When B2NP (P3m1, trigonal) (+0.8% uniaxial strain along [1-100]) is calculated with PBEsol, the polycrystalline transverse sound velocity is 7.727 km s⁻¹ and the elastic-constant Debye temperature TD is 1229 K.

We ran PBEsol on Be2ZnCu3 (P-3m1) and found that its volume is 10.5 Å3/atom.

We ran r2SCAN on MgNiGa2 (Cmcm, orthorhombic) and found that its magnetic moment per atom is 0.00 Bohr magnetons per atom.

We ran PBEsol on TaP (P63/mmc) and found that its D_calc is 11.44 g cm⁻³, its average nearest-neighbour interatomic distance is 2.517 Å, its lattice constant a is 3.257 Å, its c-axis length is 6.696 Å and its average nearest-neighbor distance at the 6-coordinate Ta site is 2.517 Å. Experimentally, TaP (I41md) has a density of 11.143 g/cm³ (X-ray).

When AgRuF7 (C2/m, monoclinic) is calculated with r2SCAN, the D_calc is 3.55 g cm⁻³, the decomposition energy (negative if stable) is 30 meV atom⁻¹ and the E_coh is 3.43 eV per atom.

We ran r2SCAN on strontium metaniobate (SrNb2O6) (C2/m, monoclinic) and found that its D_calc is 4.63 g cm⁻³, its decomposition energy (negative if stable) is 23 meV atom⁻¹ and its E_coh is 6.63 eV per atom. Experimentally, SrNb2O6 (monoclinic, P21/c) has a density of 5.11 g/cm³ (298 K).

We ran r²SCAN, averaged at 300 K on CdZn2TeO6 (R3) and found that its mean hole effective mass mh* is 3.19 mₑ.

We ran r²SCAN+rVV10 on rhombohedral antimony(III) iodide (R-3, rhombohedral) and found that its formation energy per atom is -0.37 eV per atom. Experiment gives it a formation enthalpy of -98 kJ/mol (298 K).

We ran r2SCAN on OsO2 (P42/mnm) and found that its intrinsic resistivity at 300 K is 19.2 micro-ohm cm. Measurements on it find a resistivity of 15 μΩ cm (295 K).

We ran PET-OMat-S+D3(BJ) (machine-learned potential) on a 2D slab of SnSSe (Cm, monoclinic) (2 layers) and found that its cleaving energy is 0.34 J m-2.

We ran PBE on LaNi2Zn3 (P6/mmm, hexagonal) and found that its volume is 16.6 Å3/atom.

We ran r2SCAN on Sr2Mg3In (P63/mmc, hexagonal) and found that its formation energy per atom is -0.27 eV per atom.

We ran r²SCAN+rVV10 on iron monoselenide (FeSe) (I-4m2, tetragonal) and found that its D_calc is 5.09 g cm⁻³ and its E_coh is 4.07 eV per atom. Experiment gives FeSe (P4/nmm) a density of 6.78 g/cm³ and a cohesive energy of 707 kJ/mol (heats of formation).

We ran r²SCAN+rVV10 on Cs2ThUTe6 (Fm-3m, cubic) and found that its D_calc is 5.82 g cm⁻³, its decomposition energy (negative if stable) is 120 meV atom⁻¹, its E_coh is 4.01 eV per atom and its DOS at the Fermi level is 0.37 per eV per atom.

We ran r2SCAN on NiThSe3 (Pnma) and found that its D_calc is 7.80 g cm⁻³, its decomposition energy (negative if stable) is 21 meV atom⁻¹ and its E_coh is 4.98 eV per atom.

When CaPd6Bi (Pmma) is calculated with r2SCAN, the computed band gap is 0.00 eV.